We ran r²SCAN+rVV10 on C<sub>10</sub>H<sub>9</sub>FN<sub>2</sub>O<sub>4</sub> in P-1 and found that its energy above hull is 400 meV/atom, its cohesive energy is 4.89 eV/atom and its density is 1.75 g/cm³. When TaRhCu in Imm2 is calculated with r2SCAN, the shear modulus is 76.5 GPa, the Young's modulus is 206 GPa, the Poisson ratio is 0.35, the density is 13.4 g/cm³, the hydrostatic bulk modulus is 227 GPa and the universal anisotropy index is 2.2. When SrMgSbBr in R-3m is calculated with r²SCAN+rVV10, the exfoliation energy is 13.7 meV/Å², the exfoliation energy is 33 meV/atom and the layer ionisation energy is 5.11 eV. We ran r2SCAN on BaMg<sub>2</sub>Zn<sub>2</sub>Ge<sub>2</sub> in R-3m and found that its states at the Fermi level per eV per atom of its element (Ba 5d) is 0.53, its states at the Fermi level per eV per atom of its element (Zn 3d) is 0.007, its states at the Fermi level per eV per atom of its element (Ge 4s) is 0.018 and its states at the Fermi level per eV per atom of its element (Ge 4p) is 0.19. We ran PET-OMAD-S (machine-learned potential) on CsIn<sub>4</sub>I<sub>5</sub> in I4/m and found that its volume is 42 Å³/atom. When Ca<sub>2</sub>ThTe<sub>2</sub>S<sub>2</sub> in Cmmm is calculated with r2SCAN, the hole mass (harmonic mean over directions) is 0.415 m_e, the highest zone-centre vibration of the computed cell is 254.6 cm⁻¹ and the energy of mixing from Ca2ThTe4 and Ca2ThS4 in the Cmmm structure is 47.31 meV/atom. When InBi in P2<sub>1</sub>/m (2 + 2 superlattice) is calculated with SCAN+rVV10 (remark: doubtful), the density of states within about 0.4 eV of the Fermi level is 0.316 states/eV per atom. When the (11-23) facet of β-LaSc<sub>3</sub>(BO<sub>3</sub>)<sub>4</sub> (outermost layer 2 O, subsurface B, half a plane of Sc, half a plane of O, half a plane of O, Sc, half a plane of B, O, half a plane of O and O, from the bulk band edges) is calculated with HSE06, the surface ionization energy is 7.5 eV. When BiNiB3O7 in Aem2 is calculated with r²SCAN+U, the rms displacement at 298 K (B, a) is 0.060 Å, the rms displacement at 298 K (B, b) is 0.060 Å, the rms displacement at 298 K (B, c) is 0.062 Å, the rms displacement at 298 K (O, a) is 0.062 Å, the rms displacement at 298 K (O, b) is 0.063 Å and the rms displacement at 298 K (O, c) is 0.070 Å. When the (211) facet of SrMg<sub>4</sub>Ag<sub>2</sub> in P4<sub>2</sub>/mnm (outermost layer Mg, subsurface MgAg) is calculated with r2SCAN, the work function is 3.5 eV. We ran r2SCAN on RbHgClF2 in P4/mmm and found that its electrons per atom (filled shells, F 2p) is 5.7 and its band centre from the valence band top (filled shells, F 2p) is -2.59 eV. We ran r²SCAN+U on RbMnVO<sub>4</sub> in P6<sub>3</sub> and found that its bulk over shear modulus is 2.62, its longitudinal sound speed is 3.82 km/s, its transverse sound speed is 1.92 km/s, its mean sound speed is 2.15 km/s, its Debye temperature is 246 K and its minimum lattice thermal conductivity is 0.63 W/(m K). We ran r²SCAN with spin–orbit coupling on mobile holes (h⁺) in AgHgVO<sub>4</sub> in C2 and found that its Seebeck coefficient at 300 K (doping 1e+18 per cm³) is 669 μV/K, its Seebeck coefficient at 300 K (doping 1e+19 per cm³) is 471 μV/K, its Seebeck coefficient at 300 K (doping 1e+20 per cm³) is 275 μV/K and its Seebeck coefficient at 300 K (doping 1e+21 per cm³) is 96 μV/K. We ran r²SCAN+U on Rb<sub>2</sub>NaMnF<sub>6</sub> in I4/mmm (at 300 K) and found that its cubic forces at classical thermal displacements percent of harmonic is 21, its four phonon percent of heat carrying phonons scattering is 18 and its tunnelling percent of conductivity is 14. We ran r2SCAN on K<sub>3</sub>Cd<sub>2</sub>PtO<sub>6</sub> in C2/m and found that its states at Fermi level with spin-orbit coupling is 0.54 per eV per atom. We ran PBEsol on TaNiB2 in C2/m and found that its bulk modulus is 296 GPa. We ran PBEsol on the (010) facet of CrAl in Pnma (8.3 Å film) (remark: doubtful) and found that its mean distance to the nearest neighbour is 2.433 Å, its distance between the film's outermost nuclei is 6.773 Å and its shortest distance between two atoms is 2.324 Å. When Zn<sub>3</sub>MnS<sub>4</sub> in P-4m2 is calculated with r2SCAN, the shear modulus is 30 GPa and the Young's modulus is 79 GPa. We ran r2SCAN on Ba<sub>4</sub>Mg(CN<sub>2</sub>)<sub>4</sub>F<sub>2</sub> in P2<sub>1</sub>/c and found that its elastic constant (C46) is -4.8 GPa. We ran r²SCAN+rVV10 on Ag<sub>3</sub>Br<sub>2</sub>Cl<sub>3</sub> in Cm and found that its energy above hull is 37 meV/atom, its cohesive energy is 2.54 eV/atom and its density is 4.75 g/cm³. When TaNb in Fd-3m is calculated with AM05, the density of states within about 0.2 eV of the Fermi level is 1.355 states/eV per atom and the mean Fermi velocity is 5.624 10⁵ m/s. We ran rVV10 on Hf<sub>2</sub>WS<sub>3</sub>Te<sub>3</sub> in P3m1 and found that its density of states within about 0.2 eV of the Fermi level is 0.323 states/eV per atom, its shear modulus (Hill average) is 21.85 GPa, its Young's modulus (Hill average) is 54.26 GPa, its elastic constant C11 is 93.73 GPa, its elastic constant C12 is 20.81 GPa and its elastic constant C13 is 14.29 GPa. When Li<sub>2</sub>CdSn in F-43m is calculated with HSE06 with spin–orbit coupling, the undoped Seebeck coefficient with scattering by density of states (300 K) is 51 μV/K, the undoped Seebeck coefficient with scattering by density of states (600 K) is 76 μV/K and the undoped Seebeck coefficient with scattering by density of states (900 K) is 81 μV/K. When CsKCoBr<sub>4</sub> in P2<sub>1</sub>/m is calculated with r²SCAN+U+rVV10, the electron density of states mass is 16 m_e, the effective density of conduction states at 300 K is 1.6e+21 per cm³, the distance to the next conduction band of its spin is 0.03 eV, the hole mass is 4.3 m_e, the hole density of states mass is 6.2 m_e and the effective density of valence states at 300 K is 3.8e+20 per cm³. When Ag(111) on HfC(001) is calculated with r²SCAN+rVV10, the work of separation is 1.71 J/m², the work of adhesion (at most twice the metal's surface energy) is 1.71 J/m², the contact angle is 68 degrees and the spacing is 2.44 Å. We ran r²SCAN, at 300 K with vibrations on olivine-type LiScSiO<sub>4</sub> and found that its volume at 300 K with vibrations by r2SCAN is 10.85 Å³ per atom. When LiScSiO4 (Pnma) is measured, the volume is 10.70 Å³/atom (diffraction). When LaPuH<sub>2</sub>Cl<sub>4</sub> in P-6m2 is calculated with r²SCAN+rVV10, the sizes of spin moments (with spin-orbit coupling, Pu) is 4.16 μB. We ran r2SCAN on CeCuAsH in P-3m1 and found that its resistivity times mean free path along worst axis is 351 ×10⁻¹⁶ Ω m² and its spin polarisation of current is 59 %. We ran HSE06+D3(BJ) on Bi<sub>6</sub>S<sub>4</sub>Se<sub>2</sub>Te<sub>3</sub> in Cm and found that its calculated band gap is 0.8 eV. When CsLi<sub>2</sub>BS<sub>3</sub> in Pnma is calculated with r2SCAN, the highest phonon frequency is 900 cm-1, the highest longitudinal phonon frequency at gamma is 900 cm-1, the mean phonon frequency is 289 cm-1, the Debye temperature of the mean phonon frequency is 554 K, the widest phonon gap is 309 cm-1 and the zero point energy is 53.7 meV/atom. We ran AM05 on Zn<sub>2</sub>Cd<sub>4</sub>S<sub>5</sub>Se in P1 and found that its volume is 24 Å³/atom. When cubic YB<sub>12</sub>(110) covered by tetragonal Sn(110), coincidence cell 3 is calculated with r²SCAN+rVV10, the work of separation is 2.18 J/m², the shortest distance across is 2.34 Å and the contact potential is 0.989 eV.